Computed values

We ran DFT (r2SCAN) on NaTcF6 (space group R-3) and found that its shear modulus is 8 GPa and its modulus of elasticity is 19 GPa. When BaAl2Si2 (space group P-3m1) is calculated with DFT (r2SCAN), the shear modulus is 39 GPa and the modulus of elasticity is 96 GPa. We ran DFT (PBE) on hexagonal B4HoV (space group #191) and found that its shear modulus is 213.8 GPa and its modulus of elasticity is 483 GPa. When orthorhombic BeLiN (space group #62) is calculated with r²SCAN+rVV10, the shear modulus is 72 GPa and the modulus of elasticity is 175 GPa. When orthorhombic Co5EuP3 (space group #63) is calculated with DFT (PBE), the shear modulus is 92.5 GPa and the modulus of elasticity is 236 GPa. When orthorhombic BTaW (space group #63) is calculated with DFT (PBE), the shear modulus is 179.6 GPa and the modulus of elasticity is 448 GPa. We ran r²SCAN+U on monoclinic AlMoO4 (space group #12) and found that its shear modulus is 146.5 GPa and its modulus of elasticity is 369 GPa. We ran r²SCAN+rVV10 on orthorhombic AgAuSe (space group #62) and found that its shear modulus is 12 GPa and its modulus of elasticity is 34 GPa. When tetragonal Cl2Cu4La5O4P4 (space group #139) is calculated with DFT (r2SCAN), the shear modulus is 44 GPa and the modulus of elasticity is 112 GPa. We ran r²SCAN+rVV10 on monoclinic LaNd2O12Ta3 (space group #4) and found that its shear modulus is 77 GPa and its modulus of elasticity is 200 GPa. When rhombohedral Cl2Li5N (space group #166) is calculated with DFT (r2SCAN), the shear modulus is 30 GPa and the modulus of elasticity is 72 GPa. When tetragonal Fe4P2Sc (space group #136) is calculated with DFT (r2SCAN), the shear modulus is 59 GPa and the modulus of elasticity is 153 GPa. When GdCoO3 (space group Pnma) is calculated with DFT (r2SCAN), the shear modulus is 94.8 GPa and the modulus of elasticity is 245 GPa. We ran DFT (r2SCAN) on Hf2Ru4BeAs (space group P4/mmm) and found that its shear modulus is 77 GPa and its modulus of elasticity is 206 GPa. When orthorhombic ruthenium diboride is calculated with DFT (PBE), the shear modulus is 171 GPa and the modulus of elasticity is 428 GPa. Measurements on RuB2 (Pmmn) find a Young's modulus of 366 GPa (polycrystal, nanoindentation). When cubic CdNSc3 (space group #221) is calculated with DFT (r2SCAN), the shear modulus is 88 GPa and the modulus of elasticity is 209 GPa.